Calculations on MgTi2Co2Ir2Al in P-4m2 with r2SCAN yield a theoretical electronic band gap of 0.0 eV.
With PBEsol+D3(BJ), we obtain for InSeBr in P63mc a theoretical direct gap Eg,dir of 1.556 eV.
With r2SCAN+rVV10 shifted to the HSE06 gap, we obtain for AcPSe in I4mm a n(E ⊥ c) at 589 nm of 3.10 and a refractive index n in the crystallographic c direction at λ = 589 nm of 3.24.
Calculations on K5AtCl4 in R-3m with HSE06 yield a theoretical minimum direct energy gap of 3.86 eV, a theoretical electronic band gap Eg with SOC included of 2.92 eV and a theoretical lowest direct bandgap including spin-orbit interaction of 2.92 eV.
Calculations on Fe5AlSi4 in C2/m with r2SCAN yield a theoretical electronic band gap of 0.0 eV.
Calculations on Na2In3Br2Cl3 in Cm with BLYP (remark: doubtful) yield a conduction-band effective mass of 0.53 m_0.
With r2SCAN+D3(BJ)-ATM, we obtain for HfSc3Ta4Ga4 in I4mm (-4.5% strain applied along the [100] axis) a density of states within about 0.4 eV of the Fermi energy of 0.676 states/eV per atom and a σ_uniaxial (tensile > 0) of -13.44 GPa.
With PET-MAD-S 1.6 (machine-learned potential), we obtain for TiNbN2 in P4/mmm (under biaxial strain of +1.6% in the (001) plane, other dimensions fixed) a ΔE vs. the undeformed cell of 10.20 meV atom⁻¹ and a ⟨σ∥⟩ (tension positive) of 9.551 GPa.
With r2SCAN with HSE06's shift, we obtain for SiYOx glass (Si:Y = 60:40) (remark: a learned potential made the glass) a theoretical Tauc gap of 6.388 eV and a n(633 nm) of 1.704.
With r2SCAN, we obtain for Ca2RuPdSn4 in Amm2 a plasma frequency of 3.73 eV, a Fermi velocity vF (rms) of 5.57 ×10⁵ m/s, a ρ0 × λ of 21.4 ×10⁻¹⁶ Ω m², a plasma frequency along the direction where it is lowest of 3.26 eV, a maximum plasma frequency of 4.51 eV and a resistivity × MFP along the best axis of 14.5 ×10⁻¹⁶ Ω m².
Calculations on LiFeGaF6 in P4_2nm with r2SCAN+U shifted to the HSE06 gap yield a long-wavelength refractive index of 1.49, an ion-clamped dielectric constant of 2.21, a refractive index n (λ = 589 nm) of 1.50, a birefringence Δn at long wavelengths of 0.019, a birefringence Δn at 589 nm of 0.019 and an Abbe coefficient of 78.
With r2SCAN, we obtain for HfCoSi in Pnma (-1.2% equibiaxial strain in (001)) a mean atomic volume of 14 A^3/atom.
Calculations on n-type carriers in Zn2InGaO5 in P6_3/mmc with r2SCAN + SOC yield a 600 K Seebeck coefficient when doped to 1e+18 carriers per cubic centimeter of -397 uV/K and a 600 K Seebeck coefficient when doped to 1e+19 carriers per cubic centimeter of -211 uV/K.
Calculations on SrZnC2O6 in R-3 with BLYP yield a theoretical electronic band gap of 3.8 eV.
Calculations on W2Ru5 in R-3m with PBEsol yield a mean atomic volume of 14 A^3/atom.
With r2SCAN shifted to the HSE06 gap, we obtain for SrZrO3 in Imma a direct-transition absorption onset at α = 1 × 10⁴ cm⁻¹ of 5.48 eV, a theoretical offset of the absorption onset above the band gap of 0.34 eV, a direct-transition absorption onset at α = 10 × 10⁴ cm⁻¹ of 5.79 eV, a linear absorption coefficient (direct transitions, 589 nm) of 0.00 per μm and a η_max of an ideal 0.5 μm thick solar cell (direct transitions only) of 0.0 %.
Calculations on Tl2TiOS2 in P2_1/c with r2SCAN+rVV10 yield a theoretical minimum direct energy gap of 2.09 eV.
Calculations on holes in ordered Mg0.5Zn0.5O in P3m1 with HSE06 + SOC yield a 900 K Seebeck coefficient when doped to 1e+18 carriers per cubic centimeter of 874 uV/K, a 900 K Seebeck coefficient when doped to 1e+19 carriers per cubic centimeter of 676 uV/K, a 900 K Seebeck coefficient when doped to 1e+20 carriers per cubic centimeter of 478 uV/K and a 900 K Seebeck coefficient when doped to 1e+21 carriers per cubic centimeter of 284 uV/K.
Calculations on n-type carriers in ZnInGaTe4 in I-4 with HSE06 + SOC yield a 600 K Seebeck coefficient when doped to 1e+18 carriers per cubic centimeter of -547 uV/K, a 600 K Seebeck coefficient when doped to 1e+19 carriers per cubic centimeter of -351 uV/K, a 600 K Seebeck coefficient when doped to 1e+20 carriers per cubic centimeter of -174 uV/K and a 600 K Seebeck coefficient when doped to 1e+21 carriers per cubic centimeter of -71 uV/K.
With HSE06, we obtain for SnGeSi8 in Imm2 (+2% uniaxial strain along [001]) a first-shell Ge bond distance (max.) of 2.415 angstrom and a mean transverse normal strain of -0.520 %.
In experiments on unstrained Ni0.5Pt0.5 (alloy, Fm-3m), the ordered moment is 0.28 μB (for Ni, magnetic diffuse neutron scattering). With r2SCAN-L, we obtain for L10 NiPt (under biaxial strain of +2.4% in the (100) plane, other dimensions fixed) a density of states within about 0.2 eV of the Fermi energy of 1.232 states/eV per atom, a mean carrier speed at the Fermi energy of 3.505 10⁵ m/s, a spin polarization around the Fermi energy of -63.53 %, a highest spin moment of any atom of 0.833 Bohr magnetons, a ΔE vs. the undeformed cell of 21.52 meV atom⁻¹ and a ⟨σ∥⟩ (tension positive) of 10.09 GPa.
With r2SCAN, we obtain for Ag3B5O9 in P2_12_12_1 a bulk modulus B of 81 GPa.
In the lab, CuInSe2 (chalcopyrite, I-42d) shows a density of 5.77 g/cm³. Calculations on copper indium selenide in P3m1 with r2SCAN yield a crystal density of 5.671 g/cc, an average distance from each atom to its closest neighbor of 2.470 angstrom, a lattice constant a of 4.097 angstrom, a unit cell dimension c of 6.773 angstrom and a minimum distance from Cu to any other atom of 2.411 angstrom.
Calculations on Ga2BNP2 in Cm with PET-MAD-S 1.6 (machine-learned potential) (remark: without LO-TO splitting) yield a highest Γ-point phonon frequency of 868 cm-1.